Formula & Space group & Case & Method & Remark & Result & observed \\
\hline
ThTa$_2$O$_7$ & No. 12 & electrons in the conduction band & HSE06+SOC & - & max. power factor/τ (T = 300 K) 9.0 ×10¹⁰ W/(m K² s); max. power factor/τ (T = 600 K) 18 ×10¹⁰ W/(m K² s); max. power factor/τ (T = 900 K) 26 ×10¹⁰ W/(m K² s) & - \\
Zr$_5$In & No. 189 & - & r2SCAN meta-GGA & - & ε$_1$ at 633 nm -5.3; optical dielectric constant (imaginary part, 633 nm) 27 & - \\
V$_2$Pt$_2$S$_6$TeSe & No. 8 & - & r2SCAN+D3(BJ) & - & lowest zone-center optical phonon frequency (negative if imaginary) 90.69 cm-1 & - \\
Sr$_2$ZnBiSb & No. 11 & Mössbauer signal from 121Sb nuclei & r2SCAN+rVV10 & - & isomer shift at Sb nuclei (InSb standard) 1.21 mm/s; Mössbauer quadrupole coupling of antimony -9.13 mm/s; V$_{zz}$(Sb) 20.8 ×10²¹ V/m²; asymmetry parameter η of the Sb EFG tensor 0.51 & - \\
amorphous Hf70Sr19Zr11 oxide & - & - & r2SCAN+rVV10 & a learned potential made the glass; this method failed its lab check; its conductivities tend to be low & thermal conductivity (Allen-Feldman, 600 K) 0.871 W/mK & - \\
Pb$_2$As$_3$O$_6$Br & No. 11 & silicon atom occupying an arsenic lattice site (site 1 of 3), substitution level 1/12 & BEEF-vdW & - & net μ$_{spin}$ per cell 1 μB; maximum local spin moment 0.142 μB & - \\
Mn2Co3Si & Cmmm & - & r2SCAN meta-GGA & - & cell volume per atom 11.2 A^3/atom & - \\
ZrNi6Al & P4/mmm & - & DFT (PBEsol) & - & cell volume per atom 11.7 A^3/atom & - \\
ZnTe & No. 194 & - & TM & - & cell volume per atom 27.8 A^3/atom & ZnTe (F-43m): volume = 28.08 Å³/atom (diffraction) \\
Ba$_2$SrGa$_2$ & No. 71 & - & r2SCAN meta-GGA & - & absorptive part of the interband relative permittivity at 3 eV 8.0; absorptive part of the interband relative permittivity at 5 eV 4.5 & - \\
BiSc3S6 & P21/m & temperature: 300 & HSE06 hybrid DFT & - & κ$_L$ along the highest-κ$_L$ direction (BTE, HSE06, 300 K) 2.53 W/mK; average isotopically pure lattice thermal conductivity at room temperature (BTE, HSE06) 1.67 W/mK; HSE06-BTE ratio of four-phonon to total scattering for heat-conducting modes at room temperature 9.6 %; phonon mean free path at 50% cumulative lattice thermal conductivity at room temperature (BTE, HSE06) 5.3 nm; lattice thermal conductivity κ$_a$ at room temperature (Boltzmann transport, HSE06 hybrid functional) 1.03 W/mK; lattice contribution to the thermal conductivity along b at room temperature (Boltzmann transport, HSE06 hybrid functional) 2.53 W/mK & - \\
Ca$_3$Mn$_2$Cu$_2$Sb$_4$ & No. 164 & - & r2SCAN meta-GGA & - & V$_{zz}$(Mn) -0.90 ×10²¹ V/m²; asymmetry parameter η of the Mn EFG tensor 0.00; absolute value of the nuclear quadrupole coupling constant of manganese 7.15 MHz; max. NQR freq. (Mn) 2.15 MHz; V$_{zz}$(Cu) 6.71 ×10²¹ V/m²; asymmetry parameter η of the Cu EFG tensor 0.00 & - \\
BaZrTi$_2$O$_7$ & No. 5 & - & MACE-MPA-0+D3(BJ) (machine-learned potential) & - & lowest zone-center optical phonon frequency (negative if imaginary) 32.00 cm-1 & - \\
Ca$_2$CmTaO$_6$ & No. 7 & - & r2SCAN meta-GGA & - & shortest Ta–O bond length 1.97 Å; shortest Ca–O bond length 2.26 Å; closest curium–oxygen separation 2.30 Å & - \\
Co1 Fe1 Ge2 Mg2 & Ibam, orthorhombic & - & r2SCAN meta-GGA & - & local magnetic moment on Fe 2.50 μB; local magnetic moment on Co -1.49 μB; local magnetic moment on Ge -0.03 μB & - \\
Sr2BiScO6 & P21/c & Li on Sr's site & r2SCAN with HSE06 band edges & further charges may be stable & unpaired electron count at charge +2 1; unpaired electron count at charge +1 0.00; unpaired electron count at charge -1 0.00 & - \\